Calculated properties

DFT-r2SCAN predicts that Hf₆MnRh₅ (Immm) has a calculated band gap of 0.00 eV.
DFT-HSE06 predicts that NaAgIrF₆ (P3̄1c) has a calculated band gap of 1.72 eV.
r²SCAN+SOC gives CaC6 (R-3m) a calculated band gap of 0.00 eV. Experimentally, it has a band gap of 0 eV (a metal, no gap).
DFT-r2SCAN gives Ca₂FeAgN (P4/mmm) a calculated band gap of 0.00 eV.
OFR2 gives CaNiGe (P4/nmm) a calculated band gap of 0.00 eV.
DFT-HSE06 predicts that Mg₂AlNbO₆ (R3) has a calculated band gap of 5.28 eV.
DFT-r2SCAN predicts that LiIn5S4Se4 (P-42m) (+2% uniaxial strain along [110]) has a calculated band gap of 1.53 eV.
DFT-HSE06 gives ordered Ba₀.₂₅Sr₀.₇₅TiO₃ (I4mm) a calculated band gap of 3.34 eV. In experiments on Ba0.25Sr0.75TiO3 (alloy, Pm-3m), the band gap is 3.4 eV (film, UV-vis spectrophotometry).